Computed values

orthorhombic copper(II) tantalate (Pmmm, no. 47), for T = 600 K; DFT-r2SCAN; cubic forces at classical thermal displacements percent of harmonic: 21; four phonon percent of heat carrying phonons scattering: 14; tunnelling percent of conductivity: 19
MgZr2Al3 (R-3m, no. 166); DFT-r2SCAN (remark: metallic, and in good metals electrons carry most of the heat); bulk over shear modulus: 1.17; longitudinal sound speed: 7.26 km/s; transverse sound speed: 4.59 km/s; mean sound speed: 5.05 km/s; Debye temperature: 569 K; minimum lattice thermal conductivity: 1.3 W/(m K)
CsRbOsO4 (I-4, no. 82); MACE-MPA-0 (machine-learned potential); shear modulus (Hill average): 3.16 GPa; Young's modulus (Hill average): 8.96 GPa; elastic constant C11: 34.47 GPa; elastic constant C12: 14.24 GPa; elastic constant C13: 11.36 GPa; elastic constant C33: 22.53 GPa
Sr3Rh2Zn9 (Immm, no. 71); DFT-r2SCAN; interband ε2 (3 eV): 8.6; interband ε2 (5 eV): 4.1
Au4In7Bi (P-43m, no. 215), Sb substitutional on Bi (Sb_{Bi}), substituted fraction x = 1/4; BEEF-vdW (remark: doubtful); density of states within about 0.4 eV of the Fermi level: 0.340 states/eV per atom
Ni3Cu2Ge (Cmmm); DFT (LDA); density of states within about 0.2 eV of the Fermi level: 0.398 states/eV per atom
stannite-type Cu2CdSiTe4, for T = 600 K; r2SCAN+rVV10; median free path (heat carriers): 53 nm; median speed (heat carriers): 1.9 km/s; median lifetime (heat carriers): 22 ps
Nb3Fe (P2_1/m, no. 11); DFT-r2SCAN; site moments (Fe): 0.85 μB
gallium phosphide (GaP), vacancy on the P sublattice (V_{P}); DFT-HSE06 (remark: v_P can rearrange into a lower defect); net spin moment (charge +3): 0 μB; net spin moment (charge +1): 0 μB; net spin moment (charge -1): 0 μB
UNi2As2 (P4/nmm); DFT-r2SCAN; electrons per atom (filled shells, U 6d): 2.7; electrons per atom (filled shells, U 5f): 3.1; band centre from the Fermi level (filled shells, U 5f): -0.53 eV; electrons per atom (filled shells, Ni 3d): 8.9; band centre from the Fermi level (filled shells, Ni 3d): -2.25 eV; electrons per atom (filled shells, As 4s): 1.5
K3PbCu2F9 (P-3m1, no. 164); DFT-r2SCAN; sizes of spin moments (with spin-orbit coupling, Cu): 0.74 μB; net spin moment (with spin-orbit coupling): 1.99 μB per formula unit
Cd4SeS3 (Pmn2_1, no. 31), N substitutional on S (N_{S}), site at 0 0.83 0.11, multiplicity 2, Wyckoff letter a; DFT-HSE06; transition level above valence band (0/-1): 0.57 eV; transition level below conduction band (0/-1): 1.47 eV
RbLiAg2Cl4 (I222, no. 23); the RPA on the volume (on r2SCAN's orbitals); volume by the RPA: 24.76 Å³ per atom
Pu4As3P (Pm-3m), +1.5% biaxial strain in the (001) plane; DFT-HSE06 (remark: doubtful: the cells may be in different spin or electronic states, so their differences needn't come from the stated change); density of states within about 0.2 eV of the Fermi level: 0.633 states/eV per atom; spin polarisation near the Fermi level: 94.34 %; largest spin moment on one atom: 4.715 μB
CaAl2Si2-type BaMg2As2, O substitutional on As (O_{As}); DFT-HSE06; transition level above valence band (+1/0): 1.49 eV; transition level below conduction band (+1/0): 0.18 eV
ScTi2Co3 (P4/mmm, no. 123); DFT-r2SCAN; computed band gap: 0.00 eV
GaPOSe3 (P1, no. 1); DFT-r2SCAN; field gradient Vzz (Ga): -3.47 ×10²¹ V/m²; field gradient's asymmetry (Ga): 0.90; quadrupole coupling size (Ga): 14.3 MHz; highest NQR line (Ga): 8.08 MHz; field gradient Vzz (P): -0.73 ×10²¹ V/m²; field gradient's asymmetry (P): 0.86
Hf3CuSi3 (C2/m, no. 12); DFT-r2SCAN; density: 10.08 g/cm³; energy above competing phases: 8 meV/atom; cohesive energy: 6.08 eV/atom; states at Fermi level: 0.33 per eV per atom
Sr4Ga3Ge (Pmm2, no. 25); linear response in r2SCAN; electron-phonon coupling λ: 0.51
Sr2Ca2SbAsO (I4mm, no. 107); r2SCAN+rVV10; percent change of axes for 1 percent of volume (a): 0.29; percent change of axes for 1 percent of volume (c): 0.41
Rb2Sn2BiAs (P3m1); DFT-HSE06; computed least direct gap: 0.27 eV; computed band gap with spin-orbit coupling: 0.00 eV
BaMgAu2Si2 (P-3m1, no. 164); DFT-r2SCAN; elastic constant (C11): 160 GPa; elastic constant (C12): 56.6 GPa; elastic constant (C13): 50.7 GPa; elastic constant (C33): 93.5 GPa; elastic constant (C44): 33.7 GPa; elastic constant (C14): 8.1 GPa
Ni24Ir5 (I-43m, no. 217); DFT-r2SCAN; nearest neighbours (Ni–Ni): 2.31 Å; nearest neighbours (Ni–Ir): 2.45 Å
CaMg2Sb2 (P-3m1), +1% uniaxial strain along [11-20]; DFT-PBEsol; lowest optical phonon at the zone centre (negative if imaginary): 77.16 cm⁻¹; mean lattice thermal conductivity at 300 K: 5.034 W/(m K); lattice thermal conductivity across the c axis at 300 K: 5.055 W/(m K); lattice thermal conductivity along the c axis at 300 K: 4.992 W/(m K); mean lattice thermal conductivity at 300 K with a single isotope of each element: 5.091 W/(m K) [experiment: unstrained CaMg2Sb2 (P-3m1): thermal conductivity = 4.55 W/(m K) (polycrystal, 295 K, laser flash)]
LaFe2Ge2 (I4/mmm, no. 139); DFT-r2SCAN; formation energy: -0.44 eV per atom
MgSnTeO6 (P321, no. 150); DFT-r2SCAN (remark: without LO-TO splitting); highest zone-center phonon frequency: 792 cm⁻¹
SnGeC4Si2 (I-4); SevenNet-0 (machine-learned potential); shear modulus (Hill average): 104.6 GPa; Young's modulus (Hill average): 265.9 GPa; elastic constant C11: 275.8 GPa; elastic constant C12: 154.8 GPa; elastic constant C13: 150.8 GPa; elastic constant C33: 275.1 GPa
NdSb(100)/RbLaO2(0001) interface; r2SCAN+rVV10 with HSE06 band edges (remark: this method failed a lab check: a barrier's change between two metals on one substrate; 4f levels left out); electron barrier: 4.03 eV; hole barrier: 0.71 eV
dibismuth trimolybdenum dodecaoxide (Bi2Mo3O12) (P2_1/c, no. 14), H at an interstitial site (H_{i}); DFT-HSE06; transition level above valence band (+1/0): 2.87 eV; transition level below conduction band (+1/0): 0.82 eV
ZrCr3 (R-3m, no. 166); DFT-r2SCAN; mean Bader basin volume (Zr): 16.7 Å³; mean Bader basin volume (Cr): 16.2 Å³
rhombohedral barium titanate, under biaxial strain of +1.6% in the (11-20) plane, other dimensions fixed; DFT-PBEsol; computed band gap: 2.50 eV [experiment: unstrained BaTiO3 (perovskite, P4mm): band gap = 3.3 eV (approximate)]
B2 iron monosilicide, +1.5% (111) biaxial strain; DFT-PBEsol; volume: 10.4 Å³ per atom